First-principles data

Ba2Ni2Ge in R-3m | r²SCAN+rVV10 | on-site magnetic moment m_Ba: 0.06 μB | on-site magnetic moment m_Ni: 0.09 μB
Ir$_9$NiW$_2$ in P4/mmm, #123 | r2SCAN meta-GGA (remark: metallic, and in good metals electrons carry most of the heat) | K/G: 1.65 | compressional wave velocity: 5.47 km s⁻¹ | transverse wave speed c$_T$: 3.16 km s⁻¹ | average elastic wave velocity v$_m$: 3.51 km s⁻¹ | Debye temp.: 432 K | amorphous limit of the lattice thermal conductivity: 1.1 W/(m·K)
Ba2ZnH6 in Fm-3m | r2SCAN meta-GGA | minimum zinc–hydrogen bond distance d$_{min}$: 1.82 Å | minimum barium–hydrogen bond distance d$_{min}$: 2.81 Å
Zr3O3N2 in Cm, at 300 K | r2SCAN meta-GGA | frequency below which phonons contribute 50% of κ$_L$ in 100 nm grains: 96 1/cm | frequency below which phonons contribute 90% of κ$_L$ in 100 nm grains: 255 1/cm
GaKNpO$_5$ in C2/c, #15 | HSE06 hybrid DFT | computed electronic band gap: 3.60 eV
AgF$_6$LiPb$_2$ in R$\bar{3}$, #148 | r2SCAN meta-GGA | minimum lithium–fluorine bond distance d$_{min}$: 2.01 Å | minimum lead–fluorine bond distance d$_{min}$: 2.37 Å | minimum silver–fluorine bond distance d$_{min}$: 2.43 Å
O$_8$SnSr$_4$Ti in C2/m, #12 | GGA-PBEsol | lowest zone-center optical phonon frequency (negative if imaginary): 59.21 1/cm | mean electronic dielectric constant ε$_∞$: 4.391 | static refractive index n(0) averaged over directions: 2.095
C$_2$MoZr in P6$_3$/mmc, #194 | SG4 | formation energy from the elements: -0.60 eV/atom
K$_2$NiO$_2$S$_2$Sr$_2$ in I4/mmm, #139, using the Sr$_2$K$_2$NiO$_2$Se$_2$ cell parameters | HSE06 hybrid DFT | largest on-site spin moment: 1.760 μB
FeO$_6$RuSr in P$\bar{3}$1m, #162 | HSE06 hybrid DFT (remark: not the ground state; doubtful: it includes the strain energy of another functional's geometry) | formation energy from the elements: -1.34 eV/atom
AlCdF$_6$Rb in Imma, #74 | r2SCAN meta-GGA | E_above_hull: 8 meV atom⁻¹ | cohesive energy of the solid: 4.45 eV/atom | mass per unit volume: 4.20 g/cm³
Sr2Pd4P3Sb in P-4m2, Pb substituting for Sb, 1 in 4 | rMS-RPBEl | density of states N(E) averaged over approximately E$_F$ ± 0.4 eV: 0.491 states/eV per atom
MgPoO3 in Pnma | r2SCAN meta-GGA | valence-band separation E$_{v1}$ − E$_{v2}$: 0.00 eV
AuF$_6$Pd in P2$_1$/c, #14 | r2SCAN meta-GGA | E_above_hull: 60 meV atom⁻¹ | cohesive energy of the solid: 2.86 eV/atom | mass per unit volume: 6.13 g/cm³ | ΔH$_f$ (incl. SOC): -1.265 eV/atom
delafossite CoO$_2$Pd in R$\bar{3}$m, #166 | r2SCAN meta-GGA | bulk modulus B: 227 GPa; vs measured: bulk modulus = 224 GPa (3-layer polytype, powder, high-pressure XRD to 10 GPa)
OSZr$_2$ in P6$_3$/mmc, #194 | GGA-PBEsol | mean atomic volume: 14.2 Å^3/atom
tetragonal V$_3$B$_2$ (100) on rhombohedral ZnSnF$_6$ (01$\bar{1}$2) | r²SCAN+rVV10 (remark: this method failed a lab check: work of separation) | W$_{sep}$: 2.79 J m⁻²
La3Sn7 in Cmmm | r2SCAN meta-GGA (remark: without LO-TO splitting) | ω$_{max}$(Γ): 152 1/cm
Sr2AgIn3Al4 in P-4m2 | r2SCAN meta-GGA | absorption cross section per unit volume of a small sphere in water from 400 to 700 nm: 11 μm²/μm³ | absorption cross section per unit volume of a small sphere in water from 700 to 1350 nm: 5.3 μm²/μm³
Fe$_2$InY$_3$ in P4/mmm, #123 | PBEsol+DMFT | largest screened d-shell local moment in the paramagnetic phase: 1.371 μB | maximum short-time (τ = 0) d-shell moment: 2.113 μB | quasiparticle mass enhancement factor m*/m$_b$: 2.468
Se$_3$Y$_4$Zn in I4/mmm, #139 | r2SCAN meta-GGA | interband part of Im ε(ω) at a photon energy of 0.5 eV: 40 | interband part of Im ε(ω) at a photon energy of 0.75 eV: 24 | interband part of Im ε(ω) at a photon energy of 1 eV: 19 | interband part of Im ε(ω) at a photon energy of 1.25 eV: 16 | interband part of Im ε(ω) at a photon energy of 1.5 eV: 14 | interband part of Im ε(ω) at a photon energy of 2 eV: 9.1
Br$_2$Ca$_4$NP in P2/m, #10 | r2SCAN meta-GGA | minimum calcium–nitrogen bond distance d$_{min}$: 2.47 Å | minimum calcium–phosphorus bond distance d$_{min}$: 2.74 Å | minimum calcium–bromine bond distance d$_{min}$: 3.07 Å
C$_5$H$_9$Cl$_4$FeN$_2$ in P2$_1$, #4 | r²SCAN+rVV10 | mean atomic volume: 13.0 Å^3/atom; vs measured: volume = 14.27 Å³/atom (300 K, diffraction)
Rh$_2$SbSnSr in P4/nmm, #129 | r2SCAN meta-GGA | DOS(E$_F$): 0.53 per eV per atom
Rb2K2OCl2 in I4/mmm | r²SCAN+rVV10 | valence-band hole effective mass within the ab plane: 1.2 m₀
CuF$_6$Ru in P$\bar{1}$, #2, T = 600 K | r2SCAN meta-GGA | median mean free path of heat carriers: 7.7 nm | median v$_g$ (heat carriers): 2.7 km s⁻¹ | median relaxation time of heat-carrying phonons: 2.7 ps
PbReO4Cl in Pmn21 | r2SCAN meta-GGA | E_above_hull: 0.0 meV atom⁻¹ | cohesive energy of the solid: 4.97 eV/atom | mass per unit volume: 6.71 g/cm³ | ΔH$_f$ (incl. SOC): -1.617 eV/atom
BiS$_6$Y$_3$ in R$\bar{3}$, #148 | r²SCAN+rVV10 (remark: without LO-TO splitting) | ω$_{max}$(Γ): 339 1/cm
GeAs4Se8 in F-43m | r²SCAN and r²SCAN+rVV10 | largest linear electro-optic coefficient: 2.76 pm/V | largest product of the cubed refractive index and the Pockels coefficient: 142 pm/V | largest electro-optic n³r normalised to the permittivity along the field: 4.81 pm/V | RI: 3.718
ReBe3 in Pm-3m | GGA-PBEsol | shear elastic modulus: 81 GPa | Young's modulus: 213 GPa
PbSn2Se2S in Fmm2 | r²SCAN+rVV10 | m$_e$* (DOS): 1.2 m₀ | effective density of states in the conduction band at room temperature: 3.2e+19 cm⁻³ | energy separation to the next conduction band: 0.16 eV | effective mass of a hole (m*$_h$): 0.19 m₀ | effective hole mass for density of states calculations: 0.65 m₀ | effective valence band density of states (300 K): 1.3e+19 cm⁻³
CaLa$_{14}$Mg in P4/mmm, #123 | r2SCAN meta-GGA | d ln μ/d ln V of the magnetic moment μ: 2.07 | bulk modulus −V(∂P/∂V): 21.0 GPa